Task: estimate the DFT (PBEsol) result for AlIn3Sb4 (P-43m).
Answer: E$_{form}$ -0.08 eV atom⁻¹

Q: What does HSE06 hybrid DFT give for beta-Si3N4 (P63/m)?
A: The E$_{form}$ is -1.19 eV atom⁻¹.
As measured, it has a formation enthalpy of -828 kJ/mol (powder, 298.15 K, fluorine combustion calorimetry).

Q: What does DFT-LDA give for NaSbTe$_{2}$ (R$\bar{3}$m)?
A: The E$_{form}$ is -0.44 eV atom⁻¹.

Q: What does HSEsol give for barium tantalum sulfide (Ba$_{5}$Ta$_{4}$S$_{15}$) (P6$_{3}$/mmc)?
A: The E$_{form}$ is -1.68 eV atom⁻¹.

Task: estimate the rev-vdW-DF2 result for TiCl$_{2}$ (titanium dichloride) (P$\bar{3}$m1).
Answer: E$_{form}$ -1.62 eV atom⁻¹
Experiment gives it a formation enthalpy of -123 kcal/mol (298 K).

Q: What does r2SCAN meta-GGA give for BaLaBiSeS$_{3}$ (Pnma)?
A: The E$_{form}$ is -1.80 eV atom⁻¹.

Task: estimate the r2SCAN meta-GGA result for Cs2Tl7F9 (P3).
Answer: E$_{form}$ -2.06 eV atom⁻¹

Q: What does PET-OMAD-S (machine-learned potential) give for TiAl$_{2}$ intermetallic (Cmcm)?
A: The E$_{form}$ is -0.36 eV atom⁻¹.

Task: estimate the r2SCAN+rVV10 result for Hg2InNbF6 (R3).
Answer: E$_{form}$ -2.39 eV atom⁻¹

Task: estimate the r2SCAN meta-GGA result for In$_{2}$O$_{3}$ (indium(III) oxide) (Pbcn).
Answer: E$_{form}$ -1.81 eV atom⁻¹
In the lab, In2O3 (bixbyite, Ia-3) shows a formation enthalpy of -926 kJ/mol.

Q: What does r2SCAN meta-GGA give for L12 Pt$_{3}$Sn?
A: The E$_{form}$ is -0.39 eV atom⁻¹.
Experiment gives it a formation enthalpy of -200 kJ/mol (at 298 K, by direct calorimetry).

Q: What does r2SCAN meta-GGA give for Ru$_{2}$Os$_{2}$Ir$_{3}$ intermetallic (P$\bar{3}$m1)?
A: The E$_{form}$ is -0.02 eV atom⁻¹.